Computed values

LiRuB [Fdd2]
functional: r2SCAN meta-GGA
E_f: -0.27 eV/atom

Ba2PdThO6 [Fm-3m]
functional: HSE06 hybrid DFT
E_f: -2.46 eV/atom

W2Cr7Os3C8 [P-6m2]
functional: r2SCAN meta-GGA
E_f: 0.08 eV/atom

double perovskite Ca2ScSbO6
functional: GGA-PBE
E_f: -2.68 eV/atom

vacancy-ordered double perovskite Rb2SnCl6
functional: r2SCAN meta-GGA
E_f: -1.74 eV/atom
measured: formation enthalpy = -1529 kJ/mol (powder, 298 K, solution calorimetry)

Na3NbO4 [I-43m]
functional: r2SCAN meta-GGA
E_f: -2.43 eV/atom

RbAuSnPo3 [P4cc]
functional: r²SCAN+rVV10
E_f: -0.35 eV/atom

Tl2AgI3 [R-3]
functional: r²SCAN+rVV10
E_f: -0.59 eV/atom

K2Ti6O13 [C2/m]
functional: HSE06 hybrid DFT
E_f: -3.04 eV/atom

TiNbSiGe [Cmm2]
functional: r2SCAN meta-GGA
E_f: -0.40 eV/atom

KBi [Pmma]
functional: r²SCAN+rVV10
E_f: -0.46 eV/atom

ZrCl3 [P63/mcm]
functional: r²SCAN+D4
E_f: -2.10 eV/atom
measured: ZrCl3 (phase not stated): formation enthalpy = -179 kcal/mol (single crystal, 298.15 K)

K4NaAlO4 [I222]
functional: r2SCAN meta-GGA
E_f: -1.90 eV/atom

PdTeS [Pca21]
functional: r2SCAN meta-GGA
E_f: -0.31 eV/atom

2H-WS2 [P63/mmc]
functional: rev-vdW-DF2
E_f: -0.89 eV/atom
measured: formation enthalpy = -62 kcal/mol (298 K)

InGa2AlAs4 [P-42m]
functional: GGA-PBEsol
E_f: -0.30 eV/atom

CsICl4 [I4/mcm]
functional: r²SCAN+rVV10
E_f: -1.07 eV/atom

Na2AgAuS2 [C2/c]
functional: r2SCAN meta-GGA
E_f: -0.77 eV/atom

K2Y3Mn2Te8 [P-3m1]
functional: GGA-PBE
E_f: -0.96 eV/atom

CuI7 [P1]
functional: r²SCAN+rVV10
E_f: -0.04 eV/atom

LiSr2MgRh [P21/m]
functional: r2SCAN meta-GGA
E_f: -0.18 eV/atom

MoPt [Pmma]
functional: r2SCAN meta-GGA
E_f: -0.35 eV/atom

KB2H7 [P212121]
functional: r2SCAN meta-GGA
E_f: -0.29 eV/atom

BaWON2 [Pc]
functional: r2SCAN meta-GGA
E_f: -1.56 eV/atom